Calculated properties

SiB₆ (space group Pm3̄m) was studied in rVV10 (remark: from a calculation that gave no moduli), where its elastic constant C11 equals 399 GPa, its elastic constant C12 equals 22.1 GPa, its elastic constant C13 equals 22.1 GPa, its elastic constant C33 equals 399 GPa, its elastic constant C44 equals -5.7 GPa and its elastic constant C66 equals -5.7 GPa.

Within r2SCAN+D3(BJ), C₁₀H₆Tl₂F₄N₄ (space group C2/m) (at 2 GPa) is found to have a lowest optical phonon at the zone centre (negative if imaginary) of 21.24 cm⁻¹.

Measurements on MgO (rocksalt, Fm-3m) find a highest zone-centre phonon of 396 cm⁻¹ (single crystal, 300 K, infrared spectroscopic ellipsometry). h-MgO was studied in r2SCAN, harmonic, where its lowest optical phonon at Γ (negative if imaginary) by r2SCAN equals 300 cm⁻¹, its highest phonon at Γ without the LO shift by r2SCAN equals 553 cm⁻¹, its lowest phonon among the waves that double the cell (negative if imaginary) by r2SCAN equals 113 cm⁻¹, its most imaginary phonon (negative, or 0 if there is none) by r2SCAN equals 0 cm⁻¹, its top of the phonon spectrum by r2SCAN equals 718 cm⁻¹ and its mean phonon frequency by r2SCAN equals 407 cm⁻¹.

Y₆O₅F₈ (space group P2₁/c) was studied in r2SCAN meta-GGA, where its energy above hull equals 13 meV/atom, its cohesive energy equals 6.68 eV/atom and its density equals 5.11 g/cm³.

Within r2SCAN meta-GGA, AgPt₆Sb (space group Fm3̄m) is found to have a states at the Fermi level per eV per atom of its element (Pt 5d) of 0.75, a states at the Fermi level per eV per atom of its element (Ag 4d) of 0.080, a states at the Fermi level per eV per atom of its element (Sb 5s) of 0.020 and a states at the Fermi level per eV per atom of its element (Sb 5p) of 0.056.

Au₂Cs₄PAs (space group Amm2) was studied in PET-OMat-S+D3(BJ) (machine-learned potential) (remark: without LO-TO splitting), where its highest zone-center phonon equals 289 cm-1.

Within HISS, the (010) surface of CuHgInTe3 (space group Cm) (8.9 Å film) is found to have a surface electron affinity of 3.75 eV.

ordered Cd₀.₂₅Zn₀.₇₅S (space group P4̄3m) was studied in r2SCAN meta-GGA, where its mean linear thermal expansion (100 K) equals 2.2 ppm/K, its mean linear thermal expansion (200 K) equals 5.7 ppm/K, its mean linear thermal expansion (300 K) equals 6.9 ppm/K, its mean linear thermal expansion (400 K) equals 7.3 ppm/K, its mean linear thermal expansion (500 K) equals 7.6 ppm/K and its mean linear thermal expansion (700 K) equals 7.8 ppm/K.

Within r2SCAN meta-GGA, Ag (space group Im3̄m) is found to have a states at the Fermi level of 0.27 per eV per atom.

Within DFT (PBEsol), a substitutional Ga impurity at the Au site in AuNi₃O (space group Pm3̄m) (1 in 7) is found to have a density of states within about 0.4 eV of the Fermi level of 1.132 states/eV per atom.

Within DFT-LDA, Al₄CO₄ (space group Cmc2₁) (+4.5% shear strain between [010] and [100]) is found to have a calculated smallest direct gap of 3.823 eV.

As measured, CaMg(CO3)2 (R-3) has a bulk modulus of 94 GPa (single crystal, single-crystal X-ray compression). Within PET-MAD, Reuss's bound at 300 K, on a structure that the potential relaxed and DFT didn't, dolomite CaMg(CO3)2 (space group R-3) is found to have a bulk modulus of 88 GPa.

C₁₄H₂₈N₂O₈ (space group P1̄) was studied in HSE06 hybrid DFT, where its calculated least direct gap equals 6.59 eV and its calculated band gap with spin-orbit coupling equals 6.54 eV.

Within r2SCAN+U, Mo₂TbCaO₈ (space group I4̄) (remark: 4f levels left out) is found to have an energy above hull of 28 meV/atom, a density of 5.66 g/cm³ and a net moment without 4f moments of 0.00 μB per formula unit.

Within HSE06 hybrid DFT, SrCsBr₂Cl (space group P4/mbm) is found to have a calculated least direct gap of 5.92 eV, a calculated band gap with spin-orbit coupling of 5.75 eV and a calculated least direct gap with spin-orbit coupling of 5.75 eV.

Within r2SCAN meta-GGA, BaCaGa4 (space group Immm) is found to have a shear modulus of 30.8 GPa, a Young's modulus of 75.5 GPa, a Poisson ratio of 0.23, a density of 4.83 g/cm³, a hydrostatic bulk modulus of 44.7 GPa and a universal anisotropy index of 0.39.

NiPd6Cu (space group C2/m) was studied in r2SCAN meta-GGA, where its site moments (Ni) equals 1.21 μB and its site moments (Cu) equals 0.03 μB.

Ti(112̄0)/ML ZrSe₂ was studied in r2SCAN+rVV10 (remark: the sheet didn't stay whole), where its unrelaxed work of separation equals 3.279 J/m², its spacing equals 1.435 Å, its work function of the contact equals 3.275 eV and its change of vacuum level on adding the sheet equals 1.862 eV.

Within r2SCAN+rVV10, AuTlCl₂ (space group R3̄m) is found to have an energy above hull of 168 meV/atom, a cohesive energy of 2.84 eV/atom, a density of 6.22 g/cm³ and a formation energy with spin-orbit coupling of -0.583 eV/atom.

Within HSE06 hybrid DFT, RaMn2O(PO4)2 (space group C2) is found to have a calculated least direct gap of 3.42 eV and a calculated band gap with spin-orbit coupling of 3.37 eV.

Sc₃PuB₄O₁₂ (space group C2) was studied in r2SCAN meta-GGA, where its magnetic moment equals 0.25 μB/atom.

Within MS0, CrFe₂Ti (space group P4/mmm) (remark: doubtful) is found to have a density of states within about 0.2 eV of the Fermi level of 0.696 states/eV per atom, a mean Fermi velocity of 2.930 10⁵ m/s, a spin polarisation near the Fermi level of 63.69 % and a largest spin moment on one atom of 1.385 μB.

La₂OC₂N₄ (space group C2/c) was studied in r2SCAN meta-GGA, where its electronic permittivity equals 4.33, its ionic permittivity equals 9.72, its refractive index equals 2.08, its birefringence equals 0.279, its reflectance below the gap equals 0.123 and its electronic polarisability equals 15.7 Å³ per formula unit.

Within DFT (PBEsol), Cu₂BeGeS₄ (space group I4̄2m) is found to have a hole mass (harmonic mean over directions) of 0.313 m_e.

Fe₂La₃N₆ (space group I4/mmm) was studied in PBEsol+DMFT, where its largest lasting moment of a d shell in the paramagnet equals 2.677 μB and its largest instantaneous moment of a d shell equals 3.007 μB.

TiYN₂ (space group R3̄m) was studied in r2SCAN meta-GGA, where its interband ε2 (3 eV) equals 3.9 and its interband ε2 (5 eV) equals 7.4.

Within r2SCAN meta-GGA, Th2N3H (space group P3m1) is found to have an electrons per atom (filled shells, Th 6d) of 1.8, a band centre from the valence band top (filled shells, Th 6d) of -2.90 eV, an electrons per atom (filled shells, Th 5f) of 0.6, a band centre from the valence band top (filled shells, Th 5f) of -1.62 eV, an electrons per atom (filled shells, N 2p) of 3.9 and a band centre from the valence band top (filled shells, N 2p) of -2.01 eV.

Within optPBE-vdW, Zn₂Hg₂SSe₃ (space group R3m) is found to have a lowest optical phonon at the zone centre (negative if imaginary) of 14.60 cm⁻¹.

Electrons as charge carriers in ordered Ga₁.₅Al₀.₅O₃ (space group R3̄) was studied in r2SCAN + SOC, where its highest power factor over relaxation time (300 K) equals 2.2 ×10¹⁰ W/(m K² s), its highest power factor over relaxation time (600 K) equals 6.2 ×10¹⁰ W/(m K² s) and its highest power factor over relaxation time (900 K) equals 11 ×10¹⁰ W/(m K² s).

Within r2SCAN meta-GGA, a neutral Ga vacancy defect (site 2 of 3) in Ga₆PAs₅ (space group C2) (36-atom cell) is found to have a mean outward shift of the defect site's first shell of neighbours of -0.230 Å and a largest shift of a host atom of 0.281 Å.

Within r2SCAN meta-GGA, Sc3Al5O12 (space group Ia-3d) is found to have a shear modulus of 112 GPa and a Young's modulus of 282 GPa.

Within r2SCAN + SOC, electrons in Ca3Cu2Zn2As4 (space group P-3m1) (remark: The undoped crystal's own electrons and holes change the coefficient by 10 μV/K or more up to 10¹⁸ per cm³ at 300 K, up to 10¹⁹ at 600 K and up to 10²⁰ at 900 K, and the second set's often at heavier doping and lower temperature too. Those values, of which some even have their sign reversed, hang on the gap, and on giving electrons and holes the same relaxation time. r2SCAN usually makes a gap too narrow. HSE06 gives these bands a gap of 0.61 eV) is found to have a highest power factor over relaxation time (with a coefficient of at least 100 microvolt per K, 300 K) of 11 ×10¹⁰ W/(m K² s).